Simulation summary

## MgAg2Sn (P4/mmm)
r2SCAN results
volume: 19.7 A^3/atom

## As3P (Pmm2)
r2SCAN results
volume: 20.9 A^3/atom

## rhombohedral LaScO3 (R3c)
r2SCAN results
volume: 13.4 A^3/atom
experimental value: LaScO3 (Pnma): volume = 13.31 Å³/atom (diffraction)

## monoclinic NaScGa2Cl6 (P21/c)
r²SCAN+rVV10 results
volume: 24.6 A^3/atom

## orthorhombic GdSbO3 (Pnma)
r2SCAN results
volume: 15.4 A^3/atom

## Ni1.5Fe1.5P (I-4), disordered solid solution
r2SCAN results
volume: 11.1 A^3/atom

## Ti6TaFe5 (Immm)
r2SCAN results
volume: 14.2 A^3/atom

## monoclinic NaMgCuH4 (P21/m)
r2SCAN results
volume: 10.8 A^3/atom

## orthorhombic Sr3SiO (Imma)
PBEsol results
volume: 25.0 A^3/atom
experimental value: Sr3SiO (Pnma): volume = 25.54 Å³/atom (diffraction)

## cubic PdPtCu6 (Fm-3m)
r2SCAN results
volume: 12.4 A^3/atom

## cubic BeZn3S4 (P-43m)
LDA results
volume: 17.3 A^3/atom

## SrIr2Ge2 (Fmmm)
LDA results
volume: 18.2 A^3/atom